Lattice constant c: calculated and measured

### byströmite (MgSb2O6)
| source | value | notes |
|---|---|---|
| r2SCAN meta-GGA | 9.261 Å | calculated |
| DFT (PBE) | 9.38 Å | calculated |
| DFT (PBEsol) | 9.315 Å | calculated |
| experiment | 9.238 Å | bystromite (tetragonal), 300 K, powder XRD full-profile refinement |
| experiment | 9.21 Å | bystromite, natural mineral |

### nitronium nitrate (N2O5)
| source | value | notes |
|---|---|---|
| HSE06+D3 | 6.522 Å | calculated |
| experiment | 6.66 Å | 293 K |

### hexagonal HgO
| source | value | notes |
|---|---|---|
| PBE+D3(BJ) | 8.803 Å | calculated |
| experiment | 8.681 Å | diffraction |

### UPS (P4/nmm)
| source | value | notes |
|---|---|---|
| DFT (PBEsol) | 7.767 Å | calculated |
| experiment | 7.981 Å | diffraction |

### BaSnGe3O9 (P-6c2)
| source | value | notes |
|---|---|---|
| DFT (PBEsol) | 10.33 Å | calculated |
| experiment | 10.233 Å | diffraction |

### Li3Ga2 (R-3m)
| source | value | notes |
|---|---|---|
| DFT (PBEsol) | 13.68 Å | calculated |
| r2SCAN meta-GGA | 13.78 Å | calculated |
| DFT (PBE) | 13.89 Å | calculated |
| experiment | 13.896 Å | diffraction |

### ErHCl (R-3m)
| source | value | notes |
|---|---|---|
| rVV10 | 27.14 Å | calculated |
| experiment | 27.188 Å | diffraction |

### HoSF (P4/nmm)
| source | value | notes |
|---|---|---|
| DFT (PBEsol) | 6.74 Å | calculated |
| experiment | 6.79 Å | α (PbFCl type), X-ray powder diffraction |

### Ruddlesden-Popper K3Ni2F7
| source | value | notes |
|---|---|---|
| PBE+U | 21.32 Å | calculated |
| experiment | 21.073 Å | Sr3Ti2O7 type |

### Rb2UO4 (I4/mmm)
| source | value | notes |
|---|---|---|
| DFT (PBEsol) | 13.9 Å | calculated |
| r2SCAN meta-GGA | 13.94 Å | calculated |
| HSE06 hybrid DFT | 13.94 Å | calculated |
| experiment | 13.83 Å | K2MgF4 type |
| experiment | 13.85 Å | tetragonal |

### SrPt3Al2 (P6/mmm)
| source | value | notes |
|---|---|---|
| DFT (PBEsol) | 3.937 Å | calculated |
| r2SCAN meta-GGA | 3.918 Å | calculated |
| experiment | 3.894 Å | 293 K, diffraction |

### CaPtF6 (R-3)
| source | value | notes |
|---|---|---|
| DFT (PBE) | 14.72 Å | calculated |
| r2SCAN meta-GGA | 14.87 Å | calculated |
| experiment | 14.78 Å | diffraction |

### CsPbCO3F (P-6m2)
| source | value | notes |
|---|---|---|
| r2SCAN meta-GGA | 4.983 Å | calculated |
| HSE06 hybrid DFT | 4.997 Å | calculated |
| experiment | 5.116 Å | single crystal, 213 K, single-crystal X-ray diffraction |

### Dy3FeGaSe7 (P63)
| source | value | notes |
|---|---|---|
| DFT (PBE) | 6.462 Å | calculated |
| experiment | 6.398 Å | 293 K, diffraction |

### LaIrGe3 (I4mm)
| source | value | notes |
|---|---|---|
| DFT (PBE) | 10.17 Å | calculated |
| r2SCAN meta-GGA | 10.1 Å | calculated |
| DFT (PBEsol) | 10.05 Å | calculated |
| experiment | 10.064 Å | single crystal, 300 K, single-crystal X-ray diffraction |

### CePdP (P63/mmc)
| source | value | notes |
|---|---|---|
| DFT (PBEsol) | 7.756 Å | calculated |
| experiment | 7.81 Å | - |
| experiment | 7.799 Å | Ni2In type |